formula  symmetry  case  functional  calculated band gap [eV]  observed
Tl3Sr2PaTe6  C2/m, monoclinic  -  HSE  1.54  -
C3H8CaNO7P  P21, monoclinic  -  r2SCAN+rVV10  5.40  -
La6TeSe2S3  C2/m  -  HSE  0.00  -
KVCl6  F-43m, cubic  +2% uniaxial strain along [111]  RS-DDH  2.79  -
Bi2WO6  Pca21, orthorhombic  -  DD-RSH-CAM with spin-orbit coupling  3.89  -
Tl2HgSiS4  I-42m, tetragonal  -  HSE  1.70  -
Na3SbTeSe3  R3m, rhombohedral  -  G0W0 with spin-orbit coupling  1.94  -
MgCdSi  Pnma, orthorhombic  -  r²SCAN  0.00  -
Ca2NI  P63/mmc, hexagonal  -  r2SCAN+rVV10  2.72  -
Sr3CaAu4P4  C2/m  -  HSE  0.00  -
Rb2Na(CO3)2  R-3m  -  HSE  0.00  -
B3 BeS  -  -  LAK  4.09  band gap 5.5 eV
HfAgZn  -  (10-10)-oriented film, about 13 Å thick (on the ordered crystal's own axes), with Au for the outermost Ag  BEEF-vdW  0.00  -
CaYMo2O8  I-4, tetragonal  -  HSE  1.60  -
Sr5Al10Si14O48  P1, triclinic  -  HSE  6.12  -
RbAsF6  R-3, rhombohedral  -  r²SCAN  6.65  -
SiAt4O12  P-1, triclinic  -  r²SCAN  2.32  -
MgGaAlO4  Imma, orthorhombic  -  HSE  5.29  -
CuPSe3  C2/m, monoclinic  -  HSE  0.90  -
KTiTcS3  P21/m  -  HSE  0.37  -
ZrNi2Si  -  (10-10)-oriented film, about 10 Å thick (on the ordered crystal's own axes), with Pt for the outermost Ni  HSE  0.00  -
Na2MgZrSe4  P2/m, monoclinic  +1% biaxial strain in the (010) plane, other dimensions held  rSCAN  1.01  -
InPuO4(OH)2  P-1, triclinic  -  r²SCAN  1.78  -
TaW3Si8  Pmmm  -  SCAN  0.00  -
BaIr2Cu  R3m, rhombohedral  -1.2% biaxial strain in the (0001) plane  HSE12s+SOC  0.00  -
SrLaAgTeSe2  Cmcm, orthorhombic  -  HSE  1.97  -
C24H38N4NiO4P2S4  P-1, triclinic  -  HSE  1.92  -
IrCoAl2  P4/mmm, tetragonal  +2% biaxial strain in the (001) plane  WC  0.00  -
K2NiCl4  I4/mmm, tetragonal  -  HSE  4.05  -
chrysoberyl (BeAl2O4)  -  -  optB86b-vdW  6.36  band gap 9.0 eV (single crystal, 300 K, estimate from VUV reflection and luminescence excitation spectra)
YCuInGa4  P4/mmm, tetragonal  -  HSE  0.00  -
Fe3Ge  Pm-3m, cubic  spins up-up-down  GGA-PBEsol  0.00  -